Calculations on tetragonal Fe5Si2B (No. 140) with DFT-r2SCAN yield a theoretical E_gap of 0.0 eV.

With DFT-r2SCAN, we obtain for orthorhombic HfTi2Ru (No. 71) a theoretical E_gap of 0.0 eV.

Calculations on monoclinic BiSbSiO5 (No. 8) with GW (G0W0@PBEsol) yield a theoretical E_gap of 3.7 eV.

With DFT-HSE06, we obtain for hexagonal NaGeN (No. 186) a theoretical E_gap of 2.7 eV.

Calculations on SnSi3 (P-6m2) (on the lattice of GeSi3) with optPBE-vdW yield a theoretical E_gap of 0.0 eV.

With r²SCAN+rVV10, we obtain for monoclinic Cs2ZnNp2S6 (No. 12) a theoretical E_gap of 1.1 eV.

With DFT-HSE06, we obtain for tetragonal RbTl2ZnBr5 (No. 140) a theoretical E_gap of 3.8 eV.

With DFT-r2SCAN, we obtain for Zr4Cr4Si7 (I4/mmm) a theoretical E_gap of 0.0 eV.

With DFT-PBEsol, we obtain for YScSi (I4/mmm) a theoretical E_gap of 0.0 eV.

Calculations on rhombohedral Rb2PbP2S6 (No. 166) with DFT-HSE06 yield a theoretical E_gap of 1.2 eV.

Calculations on B2 TlCl (using the r2SCAN-rVV10 relaxed structure) with r²SCAN0 yield a theoretical E_gap of 3.7 eV. As measured, TlCl (Pm-3m) has a band gap of 3.2 eV (single crystal, luminescence excitation spectra).

Calculations on trigonal ordered Cs0.5K0.5Se0.5S0.5 (No. 156) with DFT-HSE06 yield a theoretical E_gap of 2.2 eV.

Calculations on tetragonal La2NBi (No. 129) with rSCAN yield a theoretical E_gap of 0.0 eV.

Calculations on tetragonal ordered In2Sb0.5P0.5Bi (No. 82) with DFT-HSE06 yield a theoretical E_gap of 0.0 eV.

Calculations on tetragonal Tl2HgGeTe4 (No. 121) with DFT-HSE06 yield a theoretical E_gap of 0.4 eV.

With DFT-HSE06, we obtain for trigonal Sr2BiCoTi2O9 (No. 164) a theoretical E_gap of 3.6 eV.

Calculations on hexagonal NaBrF2 (No. 194) (lattice fixed to that of NaClF2) with HSE12 yield a theoretical E_gap of 3.6 eV.

Calculations on tetragonal ordered Sr0.5Ca0.5S (No. 123) with DFT-HSE06 yield a theoretical E_gap of 3.4 eV.

Calculations on CdGeP2 chalcopyrite (with r2SCAN cell and atomic positions) with G0W0@r²SCAN yield a theoretical E_gap of 1.6 eV. In experiments on it, the band gap is 1.8 eV (0 K).

With DFT-HSE06, we obtain for Y2AsP (R-3m) a theoretical E_gap of 0.0 eV.

With DFT-HSE06, we obtain for monoclinic FeNbO3F (No. 11) a theoretical E_gap of 2.7 eV.

Calculations on orthorhombic NaAu2As (No. 63) with M06-HF (remark: doubtful: the step to a band edge, which was taken from another method's bands, may not hold here) yield a theoretical E_gap of 4.9 eV.

With DFT-HSE06, we obtain for rhombohedral LaBi3Te6 (No. 160) a theoretical E_gap of 1.2 eV.

Calculations on tetragonal TiNb2Ga2 (No. 127) with DFT-r2SCAN yield a theoretical E_gap of 0.0 eV.